Simulation summary

Calculations on BrHILu (space group No. 164) with r2SCAN+D3(BJ) yield an elastic constant C13 of 6.17 GPa, an elastic constant C33 of 31.67 GPa, an elastic constant C44 of 6.72 GPa and a Poisson's ratio (Hill average) of 0.248.
When NbC (Fm-3m) is measured, the Poisson's ratio is 0.22 (experiment of Brown et al. 1966). With hybrid DFT (HSE06), we obtain for niobium(IV) carbide (space group No. 187) an elastic constant C13 of 136.3 GPa, an elastic constant C33 of 775.2 GPa, an elastic constant C44 of 34.11 GPa and a Poisson's ratio (Hill average) of 0.347.
With DFT (PBEsol), we obtain for intermetallic WPt2Ni (space group No. 139) an elastic constant C13 of 246.6 GPa, an elastic constant C33 of 440.5 GPa, an elastic constant C44 of 169.1 GPa, a Poisson's ratio (Hill average) of 0.315, a longitudinal speed of sound in a polycrystal of 5.037 km/s and a transverse speed of sound in a polycrystal of 2.616 km/s.
With DFT (PBEsol), we obtain for the indium gallium phosphide In6GaP7 (space group No. 160) an elastic constant C13 of 38.85 GPa, an elastic constant C33 of 131.0 GPa, an elastic constant C44 of 29.79 GPa, a Poisson's ratio (Hill average) of 0.288, a Vickers hardness (empirical estimate) of 5.106 GPa and a longitudinal speed of sound in a polycrystal of 4.915 km/s.
With DFT (PBEsol), we obtain for Cd3MgS2Se2 (space group No. 160) an elastic constant C13 of 38.68 GPa, an elastic constant C33 of 87.60 GPa, an elastic constant C44 of 13.99 GPa, a Poisson's ratio (Hill average) of 0.364, a longitudinal speed of sound in a polycrystal of 4.043 km/s and a transverse speed of sound in a polycrystal of 1.867 km/s.
With DFT (r2SCAN), we obtain for the scandium indium aluminum nitride Sc3InAl2N6 (space group No. 164) an elastic constant C13 of 97.28 GPa, an elastic constant C33 of 476.0 GPa, an elastic constant C44 of 123.2 GPa, a Poisson's ratio (Hill average) of 0.245, a longitudinal speed of sound in a polycrystal of 8.963 km/s and a transverse speed of sound in a polycrystal of 5.205 km/s.
With DFT (PBEsol), we obtain for the cesium zinc antimonide Cs4ZnSb2 (space group No. 166) an elastic constant C13 of 5.30 GPa, an elastic constant C33 of 27.43 GPa, an elastic constant C44 of 2.84 GPa, a Poisson's ratio (Hill average) of 0.315, a longitudinal speed of sound in a polycrystal of 2.104 km/s and a transverse speed of sound in a polycrystal of 1.093 km/s.
Calculations on the magnesium titanium carbide MgTi2C (space group No. 160) with DFT (PBEsol) yield an elastic constant C13 of 33.17 GPa, an elastic constant C33 of 181.4 GPa, an elastic constant C44 of 10.25 GPa, a Drude plasma energy (mean over directions) of 3.413 eV, a Drude plasma energy (in the basal plane) of 3.815 eV and a Drude plasma energy (along c) of 2.416 eV.
Calculations on intermetallic Hf2ZrAl (space group No. 123) with DFT (PBEsol) yield an elastic constant C13 of 82.46 GPa, an elastic constant C33 of 170.7 GPa, an elastic constant C44 of 82.93 GPa, a Drude plasma energy (mean over directions) of 3.716 eV, a Drude plasma energy (in the basal plane) of 3.657 eV and a Drude plasma energy (along c) of 3.831 eV.
With DFT (PBEsol), we obtain for intermetallic HfPt2Cu (space group No. 139) an elastic constant C13 of 181.4 GPa, an elastic constant C33 of 331.0 GPa, an elastic constant C44 of 105.9 GPa, a Drude plasma energy (mean over directions) of 5.019 eV, a Drude plasma energy (in the basal plane) of 4.270 eV and a Drude plasma energy (along c) of 6.253 eV.
Calculations on VCrIr3Ni3 (space group P-6m2) with DFT (PBEsol) yield an elastic constant C13 of 176.6 GPa, an elastic constant C33 of 513.9 GPa, an elastic constant C44 of 110.6 GPa, a Poisson's ratio (Hill average) of 0.295, a longitudinal speed of sound in a polycrystal of 5.718 km/s and a transverse speed of sound in a polycrystal of 3.082 km/s.
Calculations on Gd3O2F4 (space group I4/mmm) with DFT (PBEsol) yield an elastic constant C13 of 83.67 GPa, an elastic constant C33 of 227.0 GPa, an elastic constant C44 of 63.18 GPa, a largest spin moment on one atom of 6.681 μB, a Poisson's ratio (Hill average) of 0.248 and a longitudinal speed of sound in a polycrystal of 4.498 km/s.
With DFT (r2SCAN), we obtain for Fe2Co2Sn (space group R-3m) an elastic constant C13 of 91.12 GPa, an elastic constant C33 of 269.6 GPa, an elastic constant C44 of 61.51 GPa, a largest spin moment on one atom of 2.991 μB, an orbital moment of the most magnetic element of 0.049 μB and a Poisson's ratio (Hill average) of 0.292.
With DFT (r2SCAN), we obtain for HKSe (space group No. 160) an elastic constant C13 of 9.25 GPa, an elastic constant C33 of 18.08 GPa, an elastic constant C44 of 10.43 GPa, a Poisson's ratio (Hill average) of 0.316, a longitudinal speed of sound in a polycrystal of 2.946 km/s and a transverse speed of sound in a polycrystal of 1.528 km/s.
With rev-vdW-DF2, we obtain for PS2 (space group No. 164) (at the lattice parameters of AsS2) an elastic constant C13 of -0.67 GPa, an elastic constant C33 of 20.43 GPa, an elastic constant C44 of 8.37 GPa, a Poisson's ratio (Hill average) of 0.215, a longitudinal speed of sound in a polycrystal of 4.073 km/s and a transverse speed of sound in a polycrystal of 2.454 km/s.
With DFT (r2SCAN), we obtain for intermetallic Fe6GaTl (space group No. 123) an elastic constant C13 of 122.1 GPa, an elastic constant C33 of 168.9 GPa, an elastic constant C44 of 102.4 GPa, a largest spin moment on one atom of 2.752 μB and a Poisson's ratio (Hill average) of 0.341.
Calculations on intermetallic SrAuZnGa (space group No. 160) with hybrid DFT (HSE06) yield an elastic constant C13 of 21.85 GPa, an elastic constant C33 of 70.41 GPa, an elastic constant C44 of 13.91 GPa, a Poisson's ratio (Hill average) of 0.302, a longitudinal speed of sound in a polycrystal of 3.372 km/s and a transverse speed of sound in a polycrystal of 1.796 km/s.
With DFT (PBEsol), we obtain for the iridium antimonide IrSb (space group No. 194) an elastic constant C13 of 118.9 GPa, an elastic constant C33 of 359.4 GPa, an elastic constant C44 of 77.60 GPa, a Poisson's ratio (Hill average) of 0.339, a longitudinal speed of sound in a polycrystal of 4.469 km/s and a transverse speed of sound in a polycrystal of 2.204 km/s.